{"formula": "YH2 (fluorite, Fm-3m, 12 atoms per cell, 298 K)", "source": "lab-measured", "unit cell volume [Å³]": 141.2}
{"formula": "Ba (cubic, Im-3m, 2 atoms per cell)", "source": "lab-measured", "unit cell volume [Å³]": 126.4}
{"formula": "Tm(OH)3 (P63/m, Z = 2, single crystal, single-crystal XRD)", "source": "lab-measured", "unit cell volume [Å³]": 117.4}
{"formula": "NbMn2 (C14, P63/mmc, Z = 4)", "source": "lab-measured", "unit cell volume [Å³]": 163.7}
{"formula": "Cu2ZnSnS4 (I-4, 16 atoms per cell, 295 K, neutron powder Rietveld refinement)", "source": "lab-measured", "unit cell volume [Å³]": 319.6}
{"formula": "Y5GaCo5 (Cmcm, 44 atoms per cell, single-crystal and powder diffraction)", "source": "lab-measured", "unit cell volume [Å³]": 871.3}
{"formula": "UAu2 (P6/mmm, Z = 1, diffraction)", "source": "lab-measured", "unit cell volume [Å³]": 60.92}
{"formula": "MgSiO3 (P21/c, 40 atoms per cell, diffraction)", "source": "lab-measured", "unit cell volume [Å³]": 418.4}
{"formula": "MnC6S2NO5F6 (Pnma, Z = 4, diffraction)", "source": "lab-measured", "unit cell volume [Å³]": 1284}
{"formula": "GeBi2Te4 (R-3m, hexagonal axes, Z = 3, powder XRD)", "source": "lab-measured", "unit cell volume [Å³]": 671}
{"formula": "CsBeAsO4 (Pna21, 28 atoms per cell, 293 K, diffraction)", "source": "lab-measured", "unit cell volume [Å³]": 425.7}
{"formula": "CaCd2 (C14, P63/mmc, Z = 4)", "source": "lab-measured", "unit cell volume [Å³]": 300.6}
{"formula": "RbH (Fm-3m, 8 atoms per cell, X-ray diffraction)", "source": "lab-measured", "unit cell volume [Å³]": 220}
{"formula": "Nd5Fe2B6 (rhombohedral, R-3m, hexagonal axes, Z = 3)", "source": "lab-measured", "unit cell volume [Å³]": 636.6}
{"formula": "CuH (wurtzite, P63mc, 4 atoms per cell)", "source": "lab-measured", "unit cell volume [Å³]": 33.44}
{"formula": "CsCl (CsCl type, Pm-3m, Z = 1, 298 K)", "source": "lab-measured", "unit cell volume [Å³]": 69.43}
{"formula": "SbH12C5S2Br3 (Pna21, Z = 4, 150 K, diffraction)", "source": "lab-measured", "unit cell volume [Å³]": 1303}
{"formula": "ScBrO (Pmmn, 6 atoms per cell, 293 K, diffraction)", "source": "lab-measured", "unit cell volume [Å³]": 122.1}
{"formula": "K3IO (Pm-3m, Z = 1, diffraction)", "source": "lab-measured", "unit cell volume [Å³]": 147.4}
{"formula": "FeH2SO5 (C2/c, 36 atoms per cell, 298 K, diffraction)", "source": "lab-measured", "unit cell volume [Å³]": 364.4}
{"formula": "BiTe (P-3m1, 12 atoms per cell, diffraction)", "source": "lab-measured", "unit cell volume [Å³]": 406.6}
{"formula": "W (bcc, Im-3m, 2 atoms per cell)", "source": "lab-measured", "unit cell volume [Å³]": 31.86}
{"formula": "GaSb (zincblende, F-43m, 8 atoms per cell, 77 K)", "source": "lab-measured", "unit cell volume [Å³]": 226.4}
{"formula": "KSbF6 (P42/mcm, Z = 2, single crystal, single-crystal X-ray diffraction)", "source": "lab-measured", "unit cell volume [Å³]": 268.1}
{"formula": "H3C6Se2S2N3Cl (P212121, 68 atoms per cell, 295 K, diffraction)", "source": "lab-measured", "unit cell volume [Å³]": 1026}
{"formula": "V3Sn (Pm-3n, 8 atoms per cell, X-ray diffraction)", "source": "lab-measured", "unit cell volume [Å³]": 122}
{"formula": "Li2Pd (P6/mmm, Z = 1, diffraction)", "source": "lab-measured", "unit cell volume [Å³]": 42.05}
{"formula": "Mn2Ga5 (Mn2Hg5 type, P4/mbm, Z = 2)", "source": "lab-measured", "unit cell volume [Å³]": 208.8}
{"formula": "KCN7 (P21/c, Z = 4, 100 K, diffraction)", "source": "lab-measured", "unit cell volume [Å³]": 517}
{"formula": "TmS (cubic, Fm-3m, 8 atoms per cell)", "source": "lab-measured", "unit cell volume [Å³]": 158.5}
{"formula": "Yb2Ge (Pnma, Z = 4, diffraction)", "source": "lab-measured", "unit cell volume [Å³]": 329.2}
{"formula": "U2CoH16O8F10 (P21/c, 74 atoms per cell, 294 K, diffraction)", "source": "lab-measured", "unit cell volume [Å³]": 693.9}